Simulation summary

DFT (r2SCAN) run on Sr2NiIrO6 [P4/m, #83] (remark: the magnetic order is undecided) finished: net spin moment = 0.00 Bohr magnetons per atom
hybrid DFT (HSE06) run on BiSbTe3 [R3m] finished: computed band gap Eg = 0.64 eV
DFT (PBEsol) run on bct indium metal, +1.2% [100] uniaxial strain finished: atomic volume = 25.6 Å³/atom [expt.: unstrained In (I4/mmm): volume 26.14 Å³/atom (diffraction)]
DFT (r2SCAN) run on Cs2AuP [Cmcm, #63] finished: mass density = 5.83 g/cm^3, E_compound − E_competing phases = -116 meV atom⁻¹, cohesive energy (E_coh) = 2.62 eV per atom